First-principles data

tetragonal Sc4Ni3Ru (space group P4/mmm) was studied in r2SCAN, where its mean atomic volume equals 15.8 Å3/atom.

Within PBEsol + spin-orbit coupling, orthorhombic MgRhIr2 (space group Imm2) is found to have a superconducting T_c for a Coulomb pseudopotential of 0.10 of 0.00 K and a superconducting T_c for a Coulomb pseudopotential of 0.16 of 0.00 K.

Within PBEsol, cubic NpFe2 (space group Fd-3m) is found to have a mean atomic volume of 13.1 Å3/atom. When it is measured, the volume is 15.19 Å³/atom (diffraction).

Within r2SCAN, triclinic Co2Pd2Pt5 (space group P-1) is found to have a stiffness coefficient c45 of -1.7 GPa, a stiffness coefficient c46 of 24.0 GPa and a stiffness coefficient c56 of 1.8 GPa.

rhombohedral Rb2Na2CdP2 (space group R-3m) was studied in r2SCAN+rVV10, where its enthalpy of formation equals -0.40 eV/atom.

orthorhombic Mg2Pt3Al (space group Cmmm) was studied in r2SCAN, where its unscreened Drude plasma energy equals 6.61 eV, its unscreened plasma energy (minimum over polarisation directions) equals 5.77 eV, its lowest plasmon energy equals 18.63 eV, its localized surface plasmon resonance quality factor −ε_1/ε_2 at 633 nm equals 0.42, its solar-weighted absorptance of an optically thick sample equals 34 % and its visible light transmission (VLT) through a 10 nm film equals 29 %.

Within r2SCAN, hexagonal Y3InN2 (space group P6_3/mmc) is found to have a width of the hyperbolic region of 0.58 eV and a mean interband ε″ (800–2500 nm) of 13.

Within r2SCAN+rVV10 shifted to the HSE06 gap, monoclinic C7H6AgF3N4O3S (space group P2_1) is found to have an absorption threshold for vertical transitions at α = 1 μm⁻¹ of 4.89 eV, a calculated excess of the optical onset over the energy gap of 0.22 eV, an absorption threshold for vertical transitions at α = 10 μm⁻¹ of 5.30 eV, a direct absorption coefficient at 589 nm of 0.00 per μm and a theoretical maximum power conversion efficiency of a 0.5 μm thick solar cell from direct absorption of 0.0 %.